Calculated properties

[r2SCAN] Ca₂CuAl₇ [P-4m2]: theoretical bandgap = 0.00 eV
[PBEsol] CdIn₄P₄S [R3m]: theoretical bandgap = 0.46 eV
[r2SCAN+U] ErCoO3 [Pnma] (remark: 4f levels left out): theoretical bandgap = 1.95 eV
[PBEsol] BaSrAl₄Ge₄ [Cmmm], +1.5% shear strain between [100] and [001]: theoretical bandgap = 0.00 eV
[G0W0 with spin-orbit coupling] AsSe₂ [C2]: theoretical bandgap = 1.86 eV
[r2SCAN+U] Tl₂MoF₆ [P-3m1]: theoretical bandgap = 1.84 eV
[HSE06] CoO2 [Pnnm]: theoretical bandgap = 0.62 eV
[HSE06] Rb₃NaNp₂Se₆ [C2/m]: theoretical bandgap = 2.49 eV
[GW (G0W0@r2SCAN)] ordered GeSe₀.₇₅S₀.₂₅ [P-1]: theoretical bandgap = 1.61 eV [experiment: GeSe0.75S0.25 (alloy, Pnma): band gap = 1.27 eV (nanostructure, diffuse reflectance)]
[HSEsol] CsCdInTe₃ [C2/c]: theoretical bandgap = 2.07 eV [experiment: band gap = 1.78 eV (monoclinic)]
[GW (G0W0@r2SCAN)] Ba2BiSbO6 [R-3], start: r²SCAN: theoretical bandgap = 3.29 eV
[HISS+SOC] C6H5BrN2 [P-1], at 2 GPa: theoretical bandgap = 3.37 eV